Calculated properties

orthorhombic Ir5Ta3 [Pbam] by r²SCAN (remark: doubtful) => ΔHf -0.65 eV/atom
orthorhombic Ni5BaB2 [Immm] by r²SCAN => ΔHf -0.12 eV/atom
tetragonal Ga3Nb5 [I4/mcm] by vdW-DF2 => ΔHf -0.17 eV/atom; vs experiment: formation enthalpy -212 kJ/mol (powder, high-temperature direct synthesis calorimetry)
tetragonal ZrCaN2 [P4/nmm] by LDA => ΔHf -1.67 eV/atom
FeNiAl2 [Fm-3m] by r²SCAN => ΔHf -0.45 eV/atom; vs experiment: AlFe0.5Ni0.5 (alloy, Pm-3m): formation enthalpy -89 kJ/mol (high-temperature direct synthesis calorimetry)
trigonal FeZnBi2Te5 [P-3m1] by r2SCAN+rVV10 => ΔHf -0.20 eV/atom
orthorhombic SnRh3Sr3 [Cmcm] by r²SCAN => ΔHf -0.47 eV/atom
monoclinic SnAu5Sb2 [P21/m] by r²SCAN => ΔHf -0.01 eV/atom